When C18H28N2O9 [C2] is calculated with r2SCAN+rVV10, the volume is 9 Å³ per atom.

We ran MS-PBEl on Al3La2Pd4Si [P-4m2] and found that its volume is 19 Å³ per atom.

When GeMoSi [P3212] is calculated with r2SCAN meta-GGA, the volume is 14 Å³ per atom.

We ran r2SCAN+D3(BJ) on IrS4Sn [P2/m] and found that its volume is 19 Å³ per atom.

We ran rev-vdW-DF2 on MoNbS3Se [P3m1] (uniaxial [11-20] strain of -1.5%) and found that its volume is 19 Å³ per atom.

When MgMo2O4 [Fd-3m] is calculated with r2SCAN+U, the volume is 12 Å³ per atom.

When SrIn2As2 [P63/mmc] is calculated with r2SCAN meta-GGA, the volume is 29 Å³ per atom.

When Ni3Pd2Pt2 [Cmmm] is calculated with MACE-MPA-0 (machine-learned potential), the volume is 14 Å³ per atom.

When Cd4I3P2 [Pbca] is calculated with DFT (PBEsol), the volume is 28 Å³ per atom. Experiment gives it a volume of 28.83 Å³/atom (diffraction).

We ran PET-OMAD-S (machine-learned potential) on GePt6Si2 [Fmmm] and found that its volume is 16 Å³ per atom.

We ran PET-OMat-S (machine-learned potential) on HfMo3C4 [Cmmm] and found that its volume is 11 Å³ per atom.

When Br4Cl2TaTl2 [C2/m] is calculated with r2SCAN meta-GGA, the volume is 30 Å³ per atom.